Computed values

Crystal	Symmetry	System	Method	Remark	Result	expt.
a-O-Al (40 at.% Al, balance O)	-	beryllium incorporated on the aluminum site, ⟨…⟩ over sites	r2SCAN meta-GGA	the same calculation in HSE06 failed its lab check; a learned potential made the glass	ε(0/-) − Ev 0.26 eV	-
Zn2FeAl3O8	R-3m	at 600 K	r2SCAN+U	-	median MFP of heat-carrying phonons 46 nm; median heat-carrier speed 4.3 km s⁻¹; thermal-conductivity-weighted median phonon lifetime 9.1 ps	-
ST12 germanium	-	-	DFT (PBEsol)	without LO-TO splitting	top zone-centre optical mode 283 cm-1	Ge (Fd-3m): highest zone-centre phonon 301 cm⁻¹ (Raman spectroscopy)
quartz-type BPO4	P3121	-	r2SCAN meta-GGA	-	F_vib including zero-point energy at 50 K 119 meV per atom; F_vib including zero-point energy at 100 K 118 meV per atom; F_vib including zero-point energy at 200 K 114 meV per atom; F_vib including zero-point energy at 298 K 106 meV per atom; F_vib including zero-point energy at 600 K 53 meV per atom; F_vib including zero-point energy at 1000 K -64 meV per atom	-
Sr2YBiO6	C2/m	-	r2SCAN meta-GGA	-	electron effective mass along the b axis 0.51 m0; effective electron mass at 3° to the a* axis 0.55 m0; me* at 3° from c 0.59 m0	-
nickel diselenide (NiSe2)	P-3m1	biaxial ε∥ = +1.2%, (0001) plane	r2SCAN+D3(BJ)	-	volume 18.1 A^3/atom	unstrained NiSe2 (Pa-3): volume 17.65 Å³/atom (diffraction)
GaAgSiSe4	I-4	-	r2SCAN+rVV10	-	bulk-to-shear modulus ratio 2.28; P-wave velocity VP 3.55 km s⁻¹; shear wave velocity 1.86 km s⁻¹; average sound velocity 2.08 km s⁻¹; ΘD 213 K; minimal lattice thermal conductivity (k_min) 0.47 W/m-K	-
Mn5V4Hf	P4/mmm	-	r2SCAN meta-GGA	-	interband part of Im ε(ω) at a photon energy of 0.5 eV 44; interband part of Im ε(ω) at a photon energy of 0.75 eV 37; interband part of Im ε(ω) at a photon energy of 1 eV 33; interband part of Im ε(ω) at a photon energy of 1.25 eV 25; interband part of Im ε(ω) at a photon energy of 1.5 eV 20; interband part of Im ε(ω) at a photon energy of 2 eV 18	-
PbCd2SeTe2	Cm	+1.5% uniaxial strain along [010], other dimensions held	HSE06 hybrid DFT	-	calculated Eg 1.75 eV	-
KBaHg4	Imm2	-	r2SCAN meta-GGA	-	CIELAB lightness L* 73; a* value 2; b* 1; chroma in the CIE L*a*b* colour space 2	-
Cu4ZrSe4	I-42m	-	r2SCAN meta-GGA	-	distance to the convex hull 53 meV per atom; cohesive energy Ec 4.08 eV per atom; D_calc 5.86 g/cm^3	-
cubic YN (100) on tetragonal SnO2 (100), coincidence cell 2	-	-	r2SCAN+rVV10	-	W_sep 0.905 J/m2; shortest distance across the interface 2.35 Å; interface dipole potential -2.09 eV	-